DFT results

GGA-PBEsol gives LiNbIrAl (space group F-43m) (remark: without LO-TO splitting) a highest zone-center phonon of 459 cm-1.
r²SCAN predicts that Rb2PtH6 (space group Fm-3m) (remark: without LO-TO splitting) has a highest zone-center phonon of 2130 cm-1.
r²SCAN predicts that ordered Ba1.5Sr0.5PbS4 (space group C2) (same cell size and shape as Ba3SrSn2S8) (remark: without LO-TO splitting) has a highest zone-center phonon of 314 cm-1.
r²SCAN predicts that ordered Fe3Al0.5Ga0.5Si2 (space group I4/mmm) (+3% [001] uniaxial strain) (remark: without LO-TO splitting) has a highest zone-center phonon of 433 cm-1.
GFN1-xTB (tight binding) gives ordered In0.2Ga0.8As (space group R3m) (remark: without LO-TO splitting) a highest zone-center phonon of 256 cm-1.
r²SCAN gives Al3BN4 (space group Cm) (remark: has imaginary modes; without LO-TO splitting) a highest zone-center phonon of 849 cm-1.
GGA-PBEsol predicts that CsTlZn2Sb2 (space group P-3m1) (remark: without LO-TO splitting) has a highest zone-center phonon of 203 cm-1.
PET-OMat-S (machine-learned potential) predicts that Ni2PdCuIn2 (space group P-6m2) (remark: without LO-TO splitting) has a highest zone-center phonon of 226 cm-1.
SevenNet-0 (machine-learned potential) predicts that BaGa2PbO6 (space group R-3) (remark: without LO-TO splitting) has a highest zone-center phonon of 527 cm-1.
BEEF-vdW gives niobium disulfide (space group R-3m) (0.5 GPa) (remark: without LO-TO splitting) a highest zone-center phonon of 389 cm-1. Experiment gives NbS2 (3-layer polytype, R3m) at ambient pressure a highest zone-centre phonon of 450 cm⁻¹ (Raman spectroscopy).
r2SCAN+rVV10 predicts that In(IO3)2(OH)·H2O (space group P-1) (remark: without LO-TO splitting) has a highest zone-center phonon of 3751 cm-1.
r²SCAN gives BeZn4SeTe4 (space group Imm2) (remark: without LO-TO splitting) a highest zone-center phonon of 439 cm-1.